First-principles data

Crystal  Symmetry  Theory  Result  measured
NaHg2AlBr6  P1  r2SCAN+rVV10  density 4.90 g/cm³; energy above competing phases 35 meV/atom; cohesive energy 2.57 eV/atom  -
Mn3CN  I4mm  DFT-r2SCAN  density 6.17 g/cm³; cohesive energy 4.69 eV/atom; states at Fermi level 0.24 per eV per atom  -
Cu3TiSe3I  R3m  DFT-PBE  density 5.07 g/cm³; energy above competing phases -13 meV/atom; cohesive energy 3.69 eV/atom  -
GdOI  Pmmn  DFT-PBE  density 5.36 g/cm³; energy above competing phases 81 meV/atom; cohesive energy 5.33 eV/atom  -
Tl2Pb3Se4  P-3m1  r2SCAN+rVV10  density 8.35 g/cm³; energy above competing phases 1 meV/atom; cohesive energy 3.35 eV/atom  -
orthorhombic YC4  Cmcm  DFT-r2SCAN  density 3.81 g/cm³; energy above competing phases 124 meV/atom; cohesive energy 7.04 eV/atom; states at Fermi level 0.16 per eV per atom  -
RbFeOBr2  Pbcm  r2SCAN+rVV10  density 4.12 g/cm³; energy above competing phases 29 meV/atom; cohesive energy 3.87 eV/atom  -
rhombohedral Li8PtO6  R-3  DFT-r2SCAN  density 4.59 g/cm³; energy above competing phases -9 meV/atom; cohesive energy 4.15 eV/atom  -
dolomite-type MgCdC2O6  R-3  DFT-PBEsol  density 4.139 g/cm³; mean distance to the nearest neighbour 1.474 Å; lattice constant a 4.802 Å; lattice constant c 15.47 Å; mean distance from Cd to its 6 nearest neighbours 2.315 Å; mean distance from Mg to its 6 nearest neighbours 2.080 Å  a = 4.777, c = 15.641 Å (diffraction)
hexagonal ScCo3Si2  P6/mmm  DFT-PBE  density 5.96 g/cm³; cohesive energy 5.40 eV/atom; states at Fermi level 0.45 per eV per atom  -
monoclinic NaSbS2  C2/c  r2SCAN+rVV10  density 3.67 g/cm³; energy above competing phases -59 meV/atom; cohesive energy 3.33 eV/atom  NaSbS2 (β, NaCl type, high-temperature modification, Fm-3m): density 3.54 g/cm³ (directly measured, not X-ray density)
monoclinic CaMgSi2N4  Pc  DFT-r2SCAN  density 3.17 g/cm³; cohesive energy 5.40 eV/atom  -
trigonal Cs2NbVBr6  P-3m1  r2SCAN+rVV10  density 4.76 g/cm³; energy above competing phases 42 meV/atom; cohesive energy 3.73 eV/atom  -
Co2S3  Pbcn  DFT-PBE  density 5.23 g/cm³; energy above competing phases 15 meV/atom; cohesive energy 4.26 eV/atom; states at Fermi level 0.15 per eV per atom  Co2S3 (cubic): density 4.8 g/cm³ (298 K)
hexagonal Sc2Mg  P6/mmm  DFT-r2SCAN  density 2.71 g/cm³; cohesive energy 3.14 eV/atom; states at Fermi level 1.184 per eV per atom  -
BaFeAsH  P4/nmm  DFT-r2SCAN  density 5.42 g/cm³; cohesive energy 3.66 eV/atom  -
tetragonal Li2PmZn4  I4/mmm  DFT-r2SCAN  density 5.82 g/cm³; energy above competing phases -3 meV/atom; states at Fermi level 0.42 per eV per atom  -
tetragonal Cs7Fe2F11  I4/mmm  r2SCAN+U  density 4.79 g/cm³  -
YRhB  P-6m2  DFT-r2SCAN  density 6.87 g/cm³; cohesive energy 5.89 eV/atom; states at Fermi level 0.79 per eV per atom  -
orthorhombic Cs2ZnH4  Pnma  r2SCAN+rVV10  density 3.87 g/cm³; energy above competing phases -48 meV/atom; cohesive energy 2.16 eV/atom  -
rhombohedral Th2Ti2Fe15  R-3m  DFT-r2SCAN  density 8.42 g/cm³; energy above competing phases 34 meV/atom; cohesive energy 4.84 eV/atom; states at Fermi level 0.70 per eV per atom  -
Pd2In3Sn  C2/m  DFT-r2SCAN  density 8.80 g/cm³; energy above competing phases 18 meV/atom; cohesive energy 3.54 eV/atom; states at Fermi level 0.33 per eV per atom  -
tetragonal RhVO4  I41md  DFT-r2SCAN  density 5.96 g/cm³; energy above competing phases 18 meV/atom; cohesive energy 5.41 eV/atom  -
scheelite CaWO4  -  DFT-r2SCAN  density 6.13 g/cm³; energy above competing phases -135 meV/atom; cohesive energy 6.44 eV/atom  density 6.1 g/cm³ (scheelite, synthetic)